Simulation summary

- trigonal Ba3Sc2WO9 (space group P-3m1), holes: HSE06 + spin-orbit coupling highest power factor over relaxation time (300 K) 26 ×10¹⁰ W/(m K² s), highest power factor over relaxation time (600 K) 46 ×10¹⁰ W/(m K² s), highest power factor over relaxation time (900 K) 55 ×10¹⁰ W/(m K² s)
- orthorhombic MgZnAl4 (space group Pmmm): DFT (r2SCAN) resistivity times mean free path along worst axis 8.14 ×10⁻¹⁶ Ω m²
- AuS2Br (space group C2221): PET-OMat-S+D3(BJ) (machine-learned potential) volume 25.9 Å³ per atom
- rhombohedral Sr3Au8Bi (space group R3m): DFT (r2SCAN) states at Fermi level with spin-orbit coupling 0.38 per eV per atom
- trigonal In2Ga4N3Sb3 (space group P3m1): PET-OMat-S (machine-learned potential) shear modulus (Hill average) 14.99 GPa, Young's modulus (Hill average) 41.50 GPa, elastic constant C11 71.31 GPa, elastic constant C12 52.70 GPa, elastic constant C13 46.22 GPa, elastic constant C33 111.7 GPa
- rhombohedral Rb4PrAc3O8 (space group R-3m): DFT (r2SCAN) (remark: 4f levels left out) energy above hull 5 meV/atom, density 6.42 g/cm³, formation energy with spin-orbit coupling -2.728 eV/atom
- orthorhombic La6Zn2Al (space group Immm): DFT (r2SCAN) electrons per atom (filled shells, La 5d) 2.4, band centre from the Fermi level (filled shells, La 5d) -1.15 eV, electrons per atom (filled shells, La 4f) 0.1, band centre from the Fermi level (filled shells, La 4f) -0.75 eV, electrons per atom (filled shells, Zn 3d) 9.9, band centre from the Fermi level (filled shells, Zn 3d) -7.21 eV
- crystalline Zr3AlC4 on top of Al2O3, with 2 interfacial O atoms per nm²: DFT (r2SCAN) (remark: a learned potential made the glass; this method failed its lab check) effective work function 3.430 eV
- orthorhombic Cu5Au (space group Cmmm): DFT (r2SCAN) theoretical band gap with spin-orbit coupling 0.00 eV
- tetragonal K6PbO5 (space group I4mm): DFT (r2SCAN) hole mass (in the ab plane) 8.4 m_e, hole mass (along c) 23 m_e
- orthorhombic FeSi2 (iron disilicide) (space group Cmce): HISS volume 11.8 Å³ per atom; vs experiment: volume 12.54 Å³/atom (diffraction)
- NbS3-I (space group P-1), -0.8% biaxial strain in the (001) plane: HSE06+D3 theoretical band gap 1.14 eV; vs experiment: unstrained NbS3 (P-1): band gap 1.0 eV (photoconduction edge)
- monoclinic Ge4SiS6 (space group Cc), n-type conduction: r2SCAN + spin-orbit coupling Seebeck coefficient at 600 K (doping 1e+18 per cm³) -663 μV/K, Seebeck coefficient at 600 K (doping 1e+19 per cm³) -465 μV/K, Seebeck coefficient at 600 K (doping 1e+20 per cm³) -269 μV/K, Seebeck coefficient at 600 K (doping 1e+21 per cm³) -97 μV/K
- rhombohedral FeSb3(PO4)6 (space group R3): r2SCAN+U other spins edge below the valence band top 0.01 eV, other spins edge above the conduction band bottom 0.11 eV
- monoclinic C8H16CuF6N4O4V (space group P2/c): r2SCAN+rVV10 largest spin moment within a sphere 0.78 μB
- monoclinic MgZnP (space group C2/m): LDA (VWN) theoretical band gap 0.00 eV
- grossite (CA2): MS2 lattice constant a 12.865 Å, lattice constant b 8.881 Å, lattice constant c 5.442 Å, cell angle β 106.71 degrees; vs experiment: a = 12.894, b = 8.89, c = 5.449 Å (powder, X-ray diffraction, on the paper's own axes)
- cubic BeCo2S4 (space group Fd-3m), (311)-oriented surface, spin polarization neglected: DFT (r2SCAN) (remark: may be polar) surface energy 1.06 J/m²
- BaGe7P12 (space group R-3), at 300 K: DFT (r2SCAN) median free path (heat carriers) 36 nm, median speed (heat carriers) 2.1 km/s, median lifetime (heat carriers) 16 ps
- TiSi2 on AlGaN2(000-1): DFT (r2SCAN) interface energy 0.00 J/m²
- orthorhombic MgZn (space group Pmma): DFT (r2SCAN) absorption of a small sphere in water (400 to 700 nm) 6.5 μm²/μm³, absorption of a small sphere in water (700 to 1350 nm) 1.5 μm²/μm³
- tetragonal HfNiCu (space group I4mm): DFT (r2SCAN) wavelength (dip in reflectance) 440 nm, reflectance (dip in reflectance) 44 %
- rhombohedral AuScS2 (space group R3m): DFT (r2SCAN) mean electronic permittivity 9.89
- monoclinic Ta4Nb5Rh2 (space group C2/m): DFT (r2SCAN) interband ε2 (0.5 eV) 125, interband ε2 (0.75 eV) 90, interband ε2 (1 eV) 65, interband ε2 (1.25 eV) 51, interband ε2 (1.5 eV) 40, interband ε2 (2 eV) 29
- cubic Zn3PtSn8 (space group Pm-3m): MS1 formation energy -0.08 eV per atom
- SiCH2Cl3 (space group P21/c): r2SCAN+rVV10 shifted to the HSE06 gap refractive index at long wavelengths 1.67, electronic permittivity 2.79, refractive index at 589 nm 1.69, birefringence at long wavelengths 0.033, birefringence at 589 nm 0.035, Abbe number 51
- monoclinic Y3PtTe (space group P2_1/m): r2SCAN+rVV10 resistivity times mean free path along worst axis 62.9 ×10⁻¹⁶ Ω m²
- GeSi2N4 (space group Fd-3m): GLLB-SC theoretical smallest direct gap 4.978 eV
- half-Heusler ZrNiBi: PBEsol + spin-orbit coupling resistivity rise at 300 K 0.35 % per K, resistivity at 77 K 11 μΩ cm, resistivity of 8nm wire along best of three axes at 300 K 65 μΩ cm, current weighted mean free path at 300 K 2.5 nm, Drude lifetime at 300 K 5.5 fs, electronic thermal conductivity by Wiedemann Franz at 300 K 13 W/(m K)
- orthorhombic ScZr3 (space group Pmm2): MACE-MPA-0 (machine-learned potential) (remark: without LO-TO splitting) highest zone-center phonon 144 cm⁻¹
- monoclinic LiFeAs2O7 (space group C2): r2SCAN+U magnetic moment 0.00 μB per atom
- triclinic Hf12Te3S (space group P1), (001) in-plane biaxial strain of +3.6%: hybrid DFT (HSE06) density of states within about 0.4 eV of the Fermi level 0.483 states/eV per atom